| formula | symmetry | system | theory | remark | result | experiment |
|---|---|---|---|---|---|---|
| SrSmAlO4 | I4mm | - | r2SCAN | - | mean electron mass 0.56 m_e | - |
| Cs2NpO2Se2 | C2/m | - | r²SCAN+rVV10 shifted to the HSE06 gap | - | refractive index at long wavelengths 2.24; electronic permittivity 5.01; refractive index at 589 nm 3.26; birefringence at long wavelengths 0.506; birefringence at 589 nm 2.553; onset of direct absorption at 1 per μm 1.87 eV | - |
| Mg10ZnIn6 | P-31m | - | r2SCAN | - | energy of formation -0.07 eV/atom | - |
| Ba2HfIrO6 | Fm-3m | - | HSE06 | - | theoretical gap of one spin 4.07 eV | - |
| LaPtSi | I41md | - | r2SCAN | - | states at the Fermi level 0.63 per eV per atom | - |
| C8H6Br4 | P-1 | - | r²SCAN+rVV10 shifted to the HSE06 gap | - | refractive index at 589 nm (at 36° from b) 1.91; refractive index at 589 nm (at 24° from a) 1.92; refractive index at 589 nm (at 48° from c) 1.99 | - |
| Y3IrPd2Sn3 | P-62m | - | r2SCAN | - | colour CIELAB (L*) 74; colour CIELAB (a*) -1; colour CIELAB (b*) 3; colour CIELAB (C*) 3 | - |
| CaZr8Mo4Sn3B20 | P-3m1 | - | r2SCAN | - | net moment 0.00 μB/atom | - |
| Sb2XeF14 | P-1 | - | r²SCAN+rVV10 | - | electrons per atom (filled shells, F 2p) 5.5; band centre from the valence band top (filled shells, F 2p) -2.20 eV | - |
| LaAgMg5 | P4/mmm | - | PET-OMAD-S (machine-learned potential) | - | energy of formation -0.06 eV/atom | - |
| Ag3V4O12 | P1 | - | r2SCAN | - | elastic constant (C11) 212 GPa; elastic constant (C12) 58.3 GPa; elastic constant (C13) 74.7 GPa; elastic constant (C22) 71.4 GPa; elastic constant (C23) 44.3 GPa; elastic constant (C33) 119 GPa | - |
| Y5Si3(10-10) [P63/mcm] contact to La2Hf2O7(110) [Fd-3m] | - | - | r²SCAN+rVV10 with HSE06 band edges | this method failed a lab check: a barrier's change between two metals on one substrate | electron barrier 1.57 eV; hole barrier 4.33 eV | - |
| TiNbZn2 | P4/mmm | - | r2SCAN | - | absorption of a small sphere in water (400 to 700 nm) 13 μm²/μm³; absorption of a small sphere in water (700 to 1350 nm) 6.3 μm²/μm³ | - |
| orthorhombic BaCu2Se2 | - | Se vacancy, crystallographic site 4c, frac. coords. [0.34, 0.25, 0.46] | r²SCAN with HSE06 band edges | - | zero phonon line (electron capture at charge +2) 0.91 eV; relaxation energy (electron capture at charge +2) 0.31 eV; mean phonon energy (electron capture at charge +2) 13 meV; lower bound on the Huang Rhys factor (electron capture at charge +2) 23.9; classical barrier to nonradiative capture (electron capture at charge +2) 0.28 eV; emission peak if radiative (electron capture at charge +2) 0.60 eV | - |
| Y2PtAg | Pmc21 | - | r2SCAN | - | width of hyperbolic range 0.00 eV; mean interband ε2 from 800 to 2500 nm 40 | - |
| NaGdCoWO6 | P21 | - | r²SCAN+U | - | sizes of spin moments (with spin-orbit coupling, Gd) 6.83 μB; sizes of spin moments (with spin-orbit coupling, Co) 2.61 μB | - |
| SrAl3In | I4/mmm | configurationally random alloy | r2SCAN | - | energy of formation -0.28 eV/atom | - |
| Li3Cd2Cl7 | Cmc21 | - | r2SCAN | - | volume 21.6 Å³/atom | - |
| TlCdBrCl2 | Cmcm | - | r²SCAN+rVV10 | - | electrons per atom (filled shells, Tl 6s) 1.9; band centre from the valence band top (filled shells, Tl 6s) -2.78 eV; electrons per atom (filled shells, Tl 6p) 0.8; electrons per atom (filled shells, Cd 4d) 10; band centre from the valence band top (filled shells, Cd 4d) -7.49 eV; electrons per atom (filled shells, Br 4p) 5.6 | - |
| C12H10Cl2NNaO5 | P-1 | - | r²SCAN+rVV10 | - | quadrupole coupling size (N) 1.11 MHz; highest NQR line (N) 0.847 MHz | - |
| interface of Zn0.1875Mg0.8125S0.5625Se0.4375 with Zn0.8125Mg0.1875S0.25Se0.75, pseudomorphic on ZnSe(001) | - | - | HSE06 with spin–orbit coupling | - | electron barrier from the first layer into the second -0.266 eV; hole barrier from the first layer into the second -0.702 eV; theoretical first layer's gap 3.614 eV; theoretical second layer's gap 2.647 eV | - |
| HgPt2Se3 | P-3m1 | - | r2SCAN | - | permittivity at 633 nm (ε1) 9.3; permittivity at 633 nm (ε2) 19 | - |
| stannite Ag2CdSnS4 | - | mobile holes (h⁺) | HSE06 with spin–orbit coupling | - | Seebeck coefficient at 900 K (doping 1e+18 per cm³) 732 μV/K; Seebeck coefficient at 900 K (doping 1e+19 per cm³) 535 μV/K; Seebeck coefficient at 900 K (doping 1e+20 per cm³) 340 μV/K; Seebeck coefficient at 900 K (doping 1e+21 per cm³) 168 μV/K | - |
| Ba2PtGaAl2 | P4mm | - | r2SCAN | - | quadrupole coupling size (Al) 6.33 MHz; highest NQR line (Al) 1.89 MHz | - |
| RbNaAgAs | P21/m | - | r²SCAN+rVV10 | - | quadrupole coupling size (As) 46.1 MHz; highest NQR line (As) 25.6 MHz | - |
| Sr2LaSbO6 | P21/c | conduction-band electrons | r²SCAN with spin–orbit coupling | - | highest power factor over relaxation time (300 K) 9.7 ×10¹⁰ W/(m K² s); highest power factor over relaxation time (600 K) 29 ×10¹⁰ W/(m K² s); highest power factor over relaxation time (900 K) 45 ×10¹⁰ W/(m K² s) | - |
| BaY2CuO5 | Pnma | - | HSEsol | - | lattice constant a 12.033 Å; lattice constant b 5.599 Å; lattice constant c 7.072 Å | a = 12.176, b = 5.659, c = 7.133 Å (diffraction, on the paper's own axes) |
| YOF(0001) [R-3m] covered by La(0001) [P63/mmc] | - | - | r²SCAN+rVV10 | - | shortest distance across 2.57 Å; interface dipole 1.03 eV | - |
| Bi2O2(SO4) | C2/c | Bi-site Ni, in the growth limit that most favours this defect | r²SCAN with HSE06 band edges | further charges may be stable | formation energy with Fermi level at valence band top (charge -3) 10.08 eV | - |
| zinc-blende GaAs | F-43m | interstitial F, in the growth that favours it most | r²SCAN with HSE06 band edges | further charges may be stable | formation energy with Fermi level in mid gap 1.33 eV | - |
| BaIrSb2 | Cmcm | - | r²SCAN+rVV10 | - | states at the Fermi level per eV per atom of its element (Ba 5d) 0.27; states at the Fermi level per eV per atom of its element (Ir 5d) 0.39; states at the Fermi level per eV per atom of its element (Sb 5s) 0.025; states at the Fermi level per eV per atom of its element (Sb 5p) 0.32 | - |
| quartz-type germanium(IV) oxide | - | H in an interstitial position | HSE06 | shallow levels aren't counted | highest stable charge 1 e | - |